1. cubic rubidium silver bismuth chloride [#225]: DFT (PBEsol) calculated minimum direct band gap 2.670 eV
2. rock salt sodium chloride [#225]: HSE06@PBE calculated minimum direct band gap 6.497 eV; vs experimental value: band gap 8.75 eV (at an uncertain temperature)
3. NiAs-type magnesium sulfide: HSE06 hybrid DFT calculated minimum direct band gap 4.743 eV
4. cubic Ba3SrO4 [#221], shear strain of +1.5% between the [110] and [001] directions: DFT-LDA calculated minimum direct band gap 1.781 eV
5. w-BN [P63mc], +3% shear strain between [1-100] and [0001]: DFT (PBE) calculated minimum direct band gap 8.248 eV; vs experimental value: BN (hexagonal (h-BN), P63/mmc): smallest direct gap 6.4 eV (film, 300 K, photocurrent spectroscopy)
6. hexagonal KZnAs [#194], [0001] axis strained by +1.5%, remaining dimensions unchanged: HSE06@PBE calculated minimum direct band gap 1.159 eV
7. tetragonal MgZnO2 [#115], (100) in-plane biaxial strain of -2%: PBE0@PBE calculated minimum direct band gap 4.492 eV; vs experimental value: MgZnO2 (alloy, P63mc): band gap 4.5 eV (film)
8. trigonal CaMg2Sb2 [#164], (0001) in-plane biaxial strain of -0.5%: WC calculated minimum direct band gap 1.496 eV
9. monoclinic YAl4N5 [#12]: HSE06 hybrid DFT calculated minimum direct band gap 3.594 eV
10. diamond (carbon): DFT (PBEsol) calculated minimum direct band gap 5.562 eV; vs experimental value: smallest direct gap 7.4 eV (diamond, single crystal, 300 K, type IIa, optical)
11. w-aluminum nitride, under 4.5 GPa: HSE06+D3(BJ) calculated minimum direct band gap 5.739 eV; vs experimental value: AlN (hexagonal, P63mc) at ambient pressure: band gap 5.9 eV (293 K)
12. Y2InGaO6 [P-6m2], +1% uniaxial strain along [11-20]: PBE0@PBE calculated minimum direct band gap 4.974 eV
13. rhombohedral RbO3Br [#160]: r2SCAN meta-GGA calculated minimum direct band gap 4.267 eV
14. trigonal CaMg2As2 [#164]: r2SCAN meta-GGA calculated minimum direct band gap 2.326 eV
15. hexagonal zinc sulfide, under 10 GPa: DFT-LDA calculated minimum direct band gap 2.654 eV; vs experimental value: ZnS (P63mc) at ambient pressure: band gap 3.87 eV
16. wurtzite boron phosphide, biaxially strained by -3.6% in the (11-20) plane, cell otherwise fixed: HSE06 hybrid DFT calculated minimum direct band gap 3.182 eV; vs experimental value: BP (F-43m): smallest direct gap 4.25 eV (film, photo- and electroreflectance)
17. trigonal ScInGaN3 [#156]: DFT (PBEsol) calculated minimum direct band gap 1.786 eV
18. orthorhombic MgCdZn2O4 [#38], -1% uniaxial deformation along [100]: DFT (PBEsol) calculated minimum direct band gap 0.631 eV
19. trigonal CdZrCSe [#156], +2% uniaxial deformation along [0001]: DFT (PBE) calculated minimum direct band gap 1.126 eV
20. Ba3SnO4, nanosheet, with the lattice vectors of Sr3SnO4: HSE06 hybrid DFT calculated minimum direct band gap 1.828 eV
21. trigonal AlB2N2P [#156], biaxially strained by +1.5% in the (0001) plane, cell otherwise fixed: PBE0 calculated minimum direct band gap 3.018 eV
22. trigonal ZrSiC2 [#156]: TPSS calculated minimum direct band gap 0.868 eV
23. rock-salt CsBr [Fm-3m]: HSE06@PBE calculated minimum direct band gap 5.559 eV; vs experimental value: CsBr (Pm-3m): band gap 7.3 eV
24. tetragonal YGaN2 [#115], under 5 GPa: GW (G0W0 from LDA) calculated minimum direct band gap 2.792 eV